The first ionization energy is 1402 kJ/mol for nitrogen (N), 1314 kJ/mol for oxygen (O), 1681 kJ/mol for fluorine (F), 2081 kJ/mol for neon (Ne), 496 kJ/mol for sodium (Na) and 738 kJ/mol for magnesium (Mg).